Calculated properties

## CrO₃ in No. 15
HSE06 results
calculated minimum direct band gap: 3.79 eV
calculated E_g (with SOC): 3.77 eV
expt.: CrO3 (Ama2): optical gap 2.0 eV; CrO3 (phase not stated): optical gap 2.0 eV (crystalline phase)

## hexagonal delafossite ScCuO₂
r2SCAN results
calculated minimum direct band gap: 2.57 eV
expt.: ScCuO2 (3-layer polytype, R-3m): optical gap 3.88 eV (powder, UV-vis absorption spectra)

## CdO in No. 216
HSE06 results
calculated minimum direct band gap: 0.99 eV
density: 6.53 g/cc
expt.: CdO (Fm-3m): smallest direct gap 2.3 eV (approximate); CdO (rock-salt, Fm-3m): density 8.2 g/cm³

## AlNaH₃BP₂O₁₀ in No. 15
HSE06 results
calculated minimum direct band gap: 8.01 eV
calculated E_g (with SOC): 8.01 eV

## Ti₆Na₂O₁₃ in No. 12
GW (G0W0 from r²SCAN) results
calculated minimum direct band gap: 4.92 eV
Z_VBM: 0.73
quasiparticle renormalization factor Z at the CBM: 0.73
expt.: band gap 3.5 eV (powder)

## CrAlO₂Cl₂ in No. 25
r²SCAN+U+rVV10 results
calculated minimum direct band gap: 2.55 eV

## MnSrAsF in No. 129
HSE06 results
calculated minimum direct band gap: 1.88 eV

## Gd₂CF₂ in No. 164
HSE06 results
calculated minimum direct band gap: 1.87 eV

## Fr3CuF6 in P-1
HSE06 results
calculated minimum direct band gap: 4.13 eV
calculated E_g (with SOC): 4.00 eV

## CsRb3Te2 in P-4m2
HSE06 results
calculated minimum direct band gap: 2.67 eV
calculated E_g (with SOC): 2.43 eV
calculated direct gap E_g,dir with spin-orbit coupling included: 2.47 eV

## AlSc₃O₆ in No. 148
r²SCANh results
calculated minimum direct band gap: 6.02 eV
density: 3.92 g/cc
formation energy with respect to competing phases: 0 meV/atom

## LiFe(SO4)2 in P21
r²SCAN+U results
calculated minimum direct band gap: 2.41 eV